Computed values

* Bi3AgBa4O12 [Im-3m, cubic]: r2SCAN meta-GGA E_form -1.85 eV atom⁻¹
* NiF2 [Pbcn, orthorhombic]: r2SCAN+U E_form -2.30 eV atom⁻¹ [observed: NiF2 (P42/mnm): formation enthalpy -2.306 eV/atom (298 K)]
* AlGaInP3 [Imm2, orthorhombic]: DFT-LDA E_form -0.41 eV atom⁻¹
* EuErRuH6 [F-43m]: r2SCAN meta-GGA E_form -0.60 eV atom⁻¹
* C24H20N4 [I-42m]: r2SCAN+rVV10 E_form 0.03 eV atom⁻¹
* ZrTiN2 [R-3m]: r2SCAN meta-GGA E_form -1.89 eV atom⁻¹
* AuAgI4 [C2/m, monoclinic]: PET-MAD-S 1.6+D3(BJ) (machine-learned potential) E_form -0.35 eV atom⁻¹
* Al2HgAg2 [I4/mmm, tetragonal]: r2SCAN+rVV10 E_form 0.03 eV atom⁻¹
* MoPt2-type Pt2V [Immm, orthorhombic]: r2SCAN meta-GGA E_form -0.62 eV atom⁻¹ [observed: formation enthalpy -111.6 kJ/mol (direct synthesis calorimetry at 1473 K)]
* SnSc5S4 [I4/m, tetragonal]: DFT (PBEsol) E_form -1.66 eV atom⁻¹
* CdKRbO2 [I4mm, tetragonal]: RPA@r2SCAN E_form -1.24 eV atom⁻¹
* ReSrON2 [P1, triclinic]: r2SCAN meta-GGA E_form -1.33 eV atom⁻¹
* Al5Ru6Mo [Cmmm, orthorhombic]: r2SCAN meta-GGA E_form -0.66 eV atom⁻¹
* LiTa6O15 [Pmc21]: r2SCAN meta-GGA E_form -2.95 eV atom⁻¹
* PtHg2Rb2Br8 [C2/m, monoclinic]: r2SCAN+rVV10 E_form -0.96 eV atom⁻¹
* NiAuAl4 [P3m1]: r2SCAN meta-GGA E_form -0.21 eV atom⁻¹
* ZnLi2GeTe2Se2 [P1, triclinic]: vdW-DF-C09 E_form -0.59 eV atom⁻¹
* Zn2Sr4Sb3P [Cm, monoclinic]: MACE-MPA-0 (machine-learned potential) E_form -0.84 eV atom⁻¹
* TlV3S6 [Cm]: r2SCAN meta-GGA E_form -1.01 eV atom⁻¹
* CsRbV2Br8 [R-3]: r2SCAN+U+rVV10 E_form -1.33 eV atom⁻¹
* Al6FeGe2 [P-62m, hexagonal]: optPBE-vdW E_form -0.12 eV atom⁻¹
* Mn2Be6SnAs6 [P-31m]: r2SCAN meta-GGA E_form -0.15 eV atom⁻¹
* Al6NiY [P4/mmm, tetragonal]: r2SCAN meta-GGA E_form -0.41 eV atom⁻¹
* γ-Ni2SiO4: vdW-DF-cx E_form -1.59 eV atom⁻¹ [observed: formation enthalpy -1390 kJ/mol (powder, 298.15 K)]
* Mg3P2O8 [P-1, triclinic]: r2SCAN meta-GGA E_form -2.84 eV atom⁻¹ [observed: Mg3P2O8 (P21/c): formation enthalpy -3780 kJ/mol, or -3.014 eV/atom (powder, 298 K, tabulated thermochemical value)]
* ordered AlAs0.25Sb0.75 [Pc, monoclinic]: PET-OMat-S+D3(BJ) (machine-learned potential) E_form -0.13 eV atom⁻¹
* LaMgPt4Ga2 [R-3m]: r2SCAN meta-GGA E_form -0.92 eV atom⁻¹
* IrSm2NaO6 [P2_1/c, monoclinic]: r2SCAN meta-GGA E_form -2.49 eV atom⁻¹
* NbF5 [C2/m]: rVV10 E_form -3.22 eV atom⁻¹ [observed: formation enthalpy -1813.8 kJ/mol (298 K)]
* Zn2Pt6VNb3 [I4mm, tetragonal]: SevenNet-0 (machine-learned potential) E_form -0.57 eV atom⁻¹
* PbHgSe2 [C2/m]: WC E_form -0.42 eV atom⁻¹
* AlGaAg2O4 [I-4, tetragonal]: vdW-DF E_form -1.68 eV atom⁻¹